Computed values

At the r2SCAN level, LaGaAl (space group P6₃/mmc) shows a density of states N(E) averaged over approximately EF ± 0.4 eV of 0.540 states/eV per atom.
At the r²SCAN+U level, the (001) face of PbCrO(BO₃) (space group Pnma) (terminated by Pb over B, 2 O and O) shows an on-site magnetic moment μ of the outermost Cr atoms of 2.40 Bohr magnetons.
At the r²SCAN+rVV10 level, Li₂TlAg₃Br₆ (space group C2/m) shows a formation energy per atom of -0.90 eV per atom.
According to r²SCAN+rVV10, Rb₂S₅ (space group P2₁2₁2₁) has a √⟨u²⟩ per Cartesian component for Rb at 0 K of 0.056 Å and a √⟨u²⟩ per Cartesian component for S at 0 K of 0.066 Å.
According to r2SCAN, BaCuO₂ (space group Cmcm) has a root mean square displacement (RMSD) of Ba along the crystallographic a axis at 298 K of 0.094 Å, a u_rms(Ba) along b at 298 K of 0.081 Å, a Ba c-axis RMS displacement at 298 K of 0.126 Å, a root mean square displacement (RMSD) of Cu along the crystallographic a axis at 298 K of 0.083 Å, a u_rms(Cu) along b at 298 K of 0.090 Å and a Cu c-axis RMS displacement at 298 K of 0.084 Å.
At the HSE06+BSE level, Ba₂LaTaO₆ (space group R3̄) (remark: doubtful) shows a binding energy Eb of the lowest-energy direct exciton of 0.669 eV and a refractive index n at 589 nm with electron-hole interaction of 2.190.
At the r²SCAN+rVV10 level, Ag2PTeSe4 (space group P1) shows an unscreened plasma energy of the conduction electrons of 1.94 eV, a lowest unscreened intraband plasma energy over electric-field directions of 0.39 eV, a lowest plasmon energy of 16.76 eV, an interband absorption onset energy of 0.51 eV, a solar absorptance of an opaque sample of 62 % and a luminous transmittance T_lum for a 10 nm thin film of 39 %.
According to r²SCAN+rVV10, PtVSe₄ (space group Cm) has a Pugh's ductility index (B/G) of 1.88, a longitudinal speed of sound of 3.13 km/s, a transverse elastic wave velocity vt of 1.74 km/s, a vm of 1.94 km/s, a characteristic Debye temperature Θ of 208 K and a κL,min of 0.48 W/m·K.
At the HSE06 level, Ti-site Au in a-Ti₃₃.₃₃O₆₆.₆₇ (remark: this method failed its lab check; a learned potential made the glass) shows a standard deviation of the (0/-1) trap level above EV among sites of 0.12 eV, a standard deviation of the (-1/-2) trap level above EV among sites of 0.28 eV, a standard deviation of the (-2/-3) trap level above EV among sites of 0.24 eV and a standard deviation of the (-1/-3) trap level above EV among sites of 0.17 eV.
At the r2SCAN level, YCuSe₂ (space group P3m1) shows a bulk modulus of 68 GPa.
According to r²SCAN shifted to the HSE06 gap, NiFeS₄ (space group P2₁/c) has a theoretical absorption threshold measured from the band-gap energy of 0.19 eV, a photon energy at which the direct absorption coefficient reaches 10 μm⁻¹ of 2.57 eV, an α at 589 nm (direct transitions only) of 0.00 per μm and an ideal solar cell efficiency for a 0.5 μm thick absorber with direct absorption only of 16.5 %.
According to HSE06, hexagonal Pd₂Ge (space group P6̄2m) ((0001) plane strained biaxially by -3%) has a density of states N(E) averaged over approximately EF ± 0.2 eV of 0.171 states/eV per atom, a strain energy of 14.40 meV atom⁻¹ and an average in-plane stress (tensile positive) of -5.014 GPa.
According to PBEsol, PtCu₅In₄ (space group P3m1) (same cell size and shape as PtCu₅Al₄) has a mean nearest-neighbour distance of 2.526 Å and a mean bond length between the In site and its 12 nearest neighbours of 2.781 Å.
At the HSE06 level, P-site C next to In-site Cd in cubic InP (space group F4̄3m) (remark: C_P–Cd_In can rearrange into a lower defect) shows an ε(1−/2−) − Ev of 0.52 eV and an Ec − ε(1−/2−) of 0.83 eV.
At the PBEsol+SOC level, MnAl (space group Pm3̄m) (moments aligned in the same direction) shows a net spin moment of 0.94 Bohr magnetons per atom.
At the r2SCAN level, the (100) Ag₂SiTe₂Se surface (space group Cmc2₁) shows a specific surface energy of 0.10 J m⁻².
At the r2SCAN level, UFe₂Si₂ (space group I4/mmm) shows a crystal density of 8.63 g/cm³, a formation energy with respect to competing phases of -39 meV atom⁻¹, a cohesive energy (E_coh) of 5.25 eV per atom and a DOS at EF of 0.48 per eV per atom.
At the r2SCAN level, Sc₄C₂F (space group R3̄m) (remark: metallic, and in good metals electrons carry most of the heat) shows a Pugh's ductility index (B/G) of 1.84, a longitudinal speed of sound of 6.86 km/s, a transverse elastic wave velocity vt of 3.85 km/s, a vm of 4.28 km/s, a characteristic Debye temperature Θ of 517 K and a κL,min of 1.3 W/m·K.
According to PBEsol, Zn₄SSe₃ (space group Cm) ((001) plane strained biaxially by -1%) (remark: without LO-TO splitting) has a top zone-centre optical mode of 308 cm⁻¹.
At the r2SCAN level, Pd₃In (space group Pm3̄m) shows an average Bader charge of Pd of -0.28 e and an average Bader charge of In of 0.85 e.
According to r2SCAN, Ba₄InBi (space group C2/c) has a density of states at the Fermi level of 0.39 per eV per atom.
According to r²SCAN+rVV10, amorphous 47.1ZnO·17.6Ga₂O₃·35.3SnO₂ (remark: a learned potential made the glass; this method failed its lab check; its conductivities tend to be low) has a κAF(600 K) of 0.913 W/m·K.
According to PBEsol, Cu₃As (space group Pm3̄m) has an atomic volume of 22.9 Å3/atom. Experiment gives Cu3As (P-3c1) a volume of 13.48 Å³/atom (diffraction).
At the DD-RSH-CAM level, a N vacancy in InAl₇N₈ (space group Cm) (Wyckoff 4b, (x, y, z) = (0.03, 0.27, 0.19)) (remark: further charges may be stable) shows an ε(3+/2+) − Ev of 0.72 eV, an Ec − ε(3+/2+) of 4.56 eV, an ε(2+/1+) − Ev of 0.96 eV, an Ec − ε(2+/1+) of 4.32 eV, an ε(1+/0) − Ev of 4.32 eV and an Ec − ε(1+/0) of 0.95 eV.
According to HSE06, KNaRhCl₆ (space group P312) has a theoretical energy band gap of 1.29 eV.
At the r2SCAN level, Pb₂Mg₂As₂O₈ClF (space group C2) (remark: doubtful: the cell and its end members may not have kept one structure) shows an energy of mixing ΔE_mix (reference states: PbMgAsO₄F and PbMgAsO₄Cl, both in space group C2/c) of 10.61 meV atom⁻¹.
At the r2SCAN level, K₂FeC₄O₄ (space group Fddd) (remark: without LO-TO splitting) shows a top zone-centre optical mode of 1927 cm⁻¹.
At the r2SCAN level, TaRhP (space group Pnma) shows a bulk modulus of 259 GPa.
At the r2SCAN level, Li2La2Rh4B (space group I4/mmm) shows a density of states at the Fermi level of 0.21 per eV per atom.
According to r2SCAN, BeAl₂SiN₄ (space group I4̄2m) (remark: signs depend on the cell's orientation) has a piezoelectric constant d14 of -1.0 pC/N and a piezoelectric constant d36 of -0.8 pC/N.
At the HSE06 level, ErBiO₃ (space group Pnma) (remark: 4f levels left out) shows a theoretical energy band gap of 3.96 eV.
At the r²SCAN + SOC level, HgCd₂Se₃ (space group Cc) (remark: The undoped crystal's own electrons and holes change the coefficient by 10 μV/K or more up to 10¹⁸ per cm³ at 600 K and up to 10¹⁹ at 900 K, and the second set's often at heavier doping and lower temperature too. Those values, of which some even have their sign reversed, hang on the gap, and on giving electrons and holes the same relaxation time. r2SCAN usually makes a gap too narrow. HSE06 gives these bands a gap of 0.81 eV) shows an intrinsic Seebeck coefficient along the least conductive principal axis at 300 K of -521 uV/K, an intrinsic Seebeck coefficient along the least conductive principal axis at 600 K of -255 uV/K and an intrinsic Seebeck coefficient along the least conductive principal axis at 900 K of -172 uV/K.